With MACE-MPA-0 (machine-learned potential), we obtain for the hafnium gold copper carbide Hf4AuCuC2 (space group P-6m2) a frequency of the lowest Γ-point optical mode (negative values denote imaginary frequencies) of 26.98 cm^-1.

Calculations on SrFeSn(PO4)3 (space group R-3) with r2SCAN+U yield an energy above the convex hull of 6 meV per atom, a volumetric mass density of 3.84 g cm⁻³ and a ΔH_f (incl. SOC) of -2.509 eV atom⁻¹.

Calculations on the calcium aluminum nitride Ca3Al2N4 (space group Pnna) (at 300 K) with r2SCAN meta-GGA yield a lattice thermal conductivity κ_L of 4.3 W/m-K, an isotopically pure lattice thermal conductivity of 4.3 W/m-K, a lattice thermal conductivity κ_L for 100 nm grains of 3.5 W/m-K, a lattice thermal diffusivity of 1.9 mm²/s, a C_V of 2.25 MJ/(m³ K) and a mode-heat-capacity-weighted average anharmonic linewidth as a percentage of frequency of 2.0.

Measurements on SrAl2O4 (P21) find an optical gap of 6.5 eV (onset of fundamental absorption in VUV spectra). Calculations on SrAl2O4 (space group P21) (on the r2SCAN structure) with r2SCAN0 yield a calculated E_g of 7.0 eV.

With r2SCAN meta-GGA, we obtain for SrCuTeF (space group P4/nmm) a V_zz(Sr) of 2.62 ×10²¹ V/m², an electric field gradient asymmetry η at the strontium nucleus of 0.00, an absolute value of the nuclear quadrupole coupling constant of strontium of 19.3 MHz, a highest nuclear quadrupole resonance frequency of strontium of 3.22 MHz, a V_zz(Cu) of -0.44 ×10²¹ V/m² and an electric field gradient asymmetry η at the copper nucleus of 0.00.

Calculations on C14 Laves phase EuMg2 with r2SCAN meta-GGA yield an ε_2 at 0.5 eV excluding the intraband (Drude) term of 105, an ε_2 at 0.75 eV excluding the intraband (Drude) term of 63, an ε_2 at 1 eV excluding the intraband (Drude) term of 43, an ε_2 at 1.25 eV excluding the intraband (Drude) term of 29, an ε_2 at 1.5 eV excluding the intraband (Drude) term of 18 and an ε_2 at 2 eV excluding the intraband (Drude) term of 8.9.

Calculations on I23 Bi12GeO20(110) on Fd-3m Si(111) with r2SCAN+rVV10 with HSE06 band edges yield a valence band discontinuity ΔE_v (positive if higher in Bi12GeO20) of -1.84 eV and a conduction band discontinuity ΔE_c (positive if higher in Bi12GeO20) of 0.419 eV.

With r2SCAN meta-GGA, we obtain for Y2Pt3Al5 (space group Cmc21) a N(E_F) including spin-orbit coupling of 0.42 per eV per atom and a cohesive energy including spin-orbit coupling of 5.24 eV atom⁻¹.

Calculations on Ag2Au2Bi intermetallic (space group C2/m) with r2SCAN meta-GGA yield a stiffness coefficient c11 of 110 GPa, a stiffness coefficient c12 of 92.4 GPa, a stiffness coefficient c13 of 89.3 GPa, a stiffness coefficient c22 of 109 GPa, a stiffness coefficient c23 of 88.4 GPa and a stiffness coefficient c33 of 109 GPa.

With r2SCAN meta-GGA, we obtain for Ba2CaC6O6N6 (space group R-3) an average phonon frequency of the Ba atoms of 94 cm^-1, an average phonon frequency of the Ca atoms of 218 cm^-1, an average phonon frequency of the C atoms of 981 cm^-1, an average phonon frequency of the O atoms of 508 cm^-1 and an average phonon frequency of the N atoms of 705 cm^-1.

Calculations on the ruthenium zirconium niobium nitride RuZrNbN2 (space group R3m) with r2SCAN meta-GGA yield an enthalpy of formation of -0.9 eV atom⁻¹.

Calculations on ScHf3Rh4 intermetallic (space group Pmmm) with r2SCAN meta-GGA yield an ε_2 at 0.5 eV excluding the intraband (Drude) term of 47, an ε_2 at 0.75 eV excluding the intraband (Drude) term of 26, an ε_2 at 1 eV excluding the intraband (Drude) term of 16, an ε_2 at 1.25 eV excluding the intraband (Drude) term of 13, an ε_2 at 1.5 eV excluding the intraband (Drude) term of 13 and an ε_2 at 2 eV excluding the intraband (Drude) term of 9.2.

Calculations on Sc5Hf5Ge6 (space group Amm2) with r2SCAN meta-GGA yield a ⟨V_Bader⟩(Sc) of 11.4 Å3, a ⟨V_Bader⟩(Hf) of 18.6 Å3 and a ⟨V_Bader⟩(Ge) of 26.2 Å3.

With DFT (PBEsol), we obtain for Sn3TeO4Br2 (space group Amm2) an orientationally averaged effective hole mass (harmonic average) of 0.628 m_e, a G_VRH of 26.27 GPa, a polycrystalline Young's modulus (Hill) of 66.69 GPa, a Γ-point frequency of the computational cell's topmost phonon branch of 547.4 cm^-1, a ν_VRH of 0.269 and a speed of sound (longitudinal, polycrystalline) of 3.652 km/s.

Calculations on In2BP3 (space group I-4m2) (-1% biaxial strain in the (001) plane) with r2SCAN meta-GGA yield an E_strain of 1.764 meV per atom and a half-trace of the in-plane stress tensor (compression negative) of -1.354 GPa.

Calculations on the yttrium palladium zinc silicide Y2Pd3ZnSi4 (space group P-4m2) with r2SCAN meta-GGA yield a V_zz(Y) of 3.94 ×10²¹ V/m², an electric field gradient asymmetry η at the yttrium nucleus of 0.22, a V_zz(Zn) of -2.21 ×10²¹ V/m², an electric field gradient asymmetry η at the zinc nucleus of 0.00, an absolute value of the nuclear quadrupole coupling constant of zinc of 6.52 MHz and a highest nuclear quadrupole resonance frequency of zinc of 1.96 MHz.

Calculations on WPt3 intermetallic (space group Pmmm) with r2SCAN meta-GGA yield a DOS within ~0.2 eV of E_F of 0.606 states/eV per atom, a mean Fermi speed of 6.019 10⁵ m/s, a directionally averaged bare plasma frequency of 6.693 eV and an orientation-averaged ρλ product of 7.624 10⁻¹⁶ Ω m².

With HSE06 hybrid DFT, we obtain for the rubidium magnesium plutonium bromide Rb3Mg2PuBr9 (space group P-3m1) a calculated E_g (direct) of 0.90 eV.

With HSE06 hybrid DFT, we obtain for Ba2CrO3F (space group P4/nmm) a largest unsigned sphere-projected magnetic moment among chromium sites of 2.34 μB.

With r2SCAN with HSE06 band edges, we obtain for an oxygen vacancy defect (VO) in Tm3B5O12 (space group Pmna) (site 4h at 0 0.24 0.93, in the growth that favours it most) (remark: further charges may be stable) a defect formation energy of the +2 charge state for E_F at the valence band edge of -5.42 eV, a defect formation energy of the +1 charge state for E_F at the valence band edge of -1.15 eV, a defect formation energy of the 0 charge state for E_F at the valence band edge of 3.11 eV and a defect formation energy of the -1 charge state for E_F at the valence band edge of 10.09 eV.

With r2SCAN+U, we obtain for Mg8Mo16O31N (space group P1) a volume of 12 Å^3/atom.

Calculations on ScInGeBr6 (space group P312) with r2SCAN+rVV10 yield a V_zz(Sc) of -0.23 ×10²¹ V/m², an electric field gradient asymmetry η at the scandium nucleus of 0.00, an absolute value of the nuclear quadrupole coupling constant of scandium of 1.22 MHz, a highest nuclear quadrupole resonance frequency of scandium of 0.262 MHz, a V_zz(In) of -0.58 ×10²¹ V/m² and an electric field gradient asymmetry η at the indium nucleus of 0.00.

Calculations on orthorhombic K2S3(110) covered by half-Heusler TmNiSb(110) with r2SCAN+rVV10 yield a work of separation per unit area of 1.00 J m-2, a d_min (film–substrate) of 2.25 Å and a potential step due to the interface dipole of 0.21 eV.

With r2SCAN+rVV10 with HSE06 band edges, we obtain for monoclinic SrSiO3(10-1) on a monoclinic Ba3As14(001) substrate a valence band discontinuity ΔE_v (positive if higher in SrSiO3) of -2.53 eV and a conduction band discontinuity ΔE_c (positive if higher in SrSiO3) of 2.17 eV.

Calculations on the oxygen self-interstitial (O_{i}) in TlAlSiO4 (space group Pnma) with r2SCAN with HSE06 band edges yield a ZPL position for hole capture by a center of charge -1 of 2.44 eV, an E_rel (h⁺ capture at q = -1) of 1.83 eV, an average phonon energy for hole capture in charge state -1 of 24 meV, a lower bound on the Huang–Rhys factor S for hole capture in charge state -1 of 77.2 and a ΔE_b (classical, nonradiative hole capture, q = -1) of 0.05 eV.

With r2SCAN meta-GGA, we obtain for the iridium germanide IrGe2 (space group Cmce) an ε_2 at 0.5 eV excluding the intraband (Drude) term of 59, an ε_2 at 0.75 eV excluding the intraband (Drude) term of 23, an ε_2 at 1 eV excluding the intraband (Drude) term of 16, an ε_2 at 1.25 eV excluding the intraband (Drude) term of 16, an ε_2 at 1.5 eV excluding the intraband (Drude) term of 18 and an ε_2 at 2 eV excluding the intraband (Drude) term of 16.

Calculations on Sr4Zn intermetallic (space group I4/mmm) with HSE06 hybrid DFT (remark: without LO-TO splitting) yield a top zone-centre optical mode of 108 cm^-1.

Calculations on a tellurium vacancy defect (VTe) in Cd4TeSe3 (space group R3m) with DD-RSH-CAM (remark: further charges may be stable) yield an ε(0/2+) − E_v of 0.58 eV and an E_c − ε(0/2+) of 0.73 eV.

With r2SCAN+rVV10, we obtain for CaB2Se6 (space group Cmce) an in-plane conduction-band effective mass of 1.4 m_e, an electron effective mass for density of states calculations of 1.6 m_e, a conduction-band effective DOS at 300 K of 4.9e+19 cm⁻³, a spacing of the two lowest CBs of 0.03 eV, a m_h of 0.54 m_e and a m_h* (∥ layers) of 0.58 m_e.

With revPBE, we obtain for CuSO4·5H2O (space group P-1) (remark: it relaxed far from the starting structure) a calculated E_g (direct) of 0.70 eV.

Calculations on Pr5Ge3C (space group P6_3/mcm) with r2SCAN meta-GGA yield a wavelength of the dip in reflectivity of 400 nm and a reflectance at the dip of 37 %.

With r2SCAN meta-GGA, we obtain for Zr2Ta2Rh intermetallic (space group I4/mmm) a volume-normalised absorption cross-section of a small spherical particle in water over 400–700 nm of 14 μm²/μm³ and a volume-normalised absorption cross-section of a small spherical particle in water over 700–1350 nm of 4.0 μm²/μm³.